Simulation summary

Q: What does rVV10 give for AgAuCl4 (silver tetrachloroaurate) [C2/c, no. 15]?
A: The volume is 24.5 Å³ per atom.
In experiments on AgAuCl4 (C2/c), the volume is 24.88 Å³/atom (diffraction).

Q: What does HSE06 + SOC give for In0.6875Al0.0625Ga0.25As/In0.75Al0.25As0.9375P0.0625 on a (001) InP substrate?
A: The electron barrier from the first layer into the second is 0.226 eV, the hole barrier from the first layer into the second is 0.109 eV, the calculated first layer's gap is 0.600 eV and the calculated second layer's gap is 0.936 eV.

Task: estimate the r²SCAN result for the Fe-Co-Ga compound FeCoGa2 [P4/mmm, no. 123].
Answer: plasma frequency 3.16 eV, rms Fermi velocity 3.67 ×10⁵ m/s and resistivity times mean free path 19.2 ×10⁻¹⁶ Ω m²

Task: estimate the r²SCAN result for ordered Zr1.5Ti0.5Pd [Amm2, no. 38].
Answer: mean distance from Ti to its 14 nearest neighbours 3.113 Å

Q: What does r²SCAN give for ZrCuSiAs (102) [P4/nmm, no. 129]?
A: The surface energy is 1.35 J/m².

Q: What does r²SCAN give for elpasolite Rb2NaGaF6?
A: The electron density of states mass is 0.53 m_e, the effective density of conduction states at 300 K is 9.6e+18 per cm³, the distance to the next conduction band is 3.18 eV, the hole mass is 6.8 m_e, the hole density of states mass is 20 m_e and the effective density of valence states at 300 K is 2.2e+21 per cm³.

Q: What does r²SCAN give for the thallium silver copper fluoride TlAg2CuF8 [I-4, no. 82]?
A: The effective density of valence states at 300 K is 6.7e+20 per cm³, the distance to the next valence band of its spin is 0.13 eV and the distance to the valence top of the other spin is 0.08 eV.

Task: estimate the r²SCAN+rVV10 result for amorphous PbO/Nb2O5-doped TiO2 (8.3 mol% PbO and 3.6 mol% Nb2O5) (remark: a learned potential made the glass).
Answer: Cahill-Pohl minimum thermal conductivity at 300 K 1.1 W/(m K), Cahill-Pohl minimum thermal conductivity at high temperature 1.2 W/(m K), longitudinal speed of sound 5.62 km/s and transverse speed of sound 2.90 km/s

Q: What does r²SCAN give for the Ni-Pd-Pt compound Ni4Pd5Pt2 [C2/m, no. 12]?
A: The magnetisation is 0.47 T and the spin polarisation at Fermi level is -69 %.

Q: What does r²SCAN give for the lithium thallium titanium oxide LiTlTiO3 [Cmcm, no. 63]?
A: The energy above hull is 67 meV/atom, the cohesive energy is 5.22 eV/atom, the density is 6.49 g/cm³ and the formation energy with spin-orbit coupling is -2.380 eV/atom.

Q: What does r²SCAN+rVV10 give for tetragonal ZrO2 (101) covered by hexagonal MoTe2 (0001)?
A: The work of separation is 0.51 J/m², the shortest distance across is 3.26 Å and the interface dipole is -0.50 eV.

Q: What does r²SCAN give for Na6Mg2(CO3)4(SO4) [Fd-3] (at 300 K)?
A: The cubic forces at classical thermal displacements percent of harmonic is 14 and the tunnelling percent of conductivity is 42.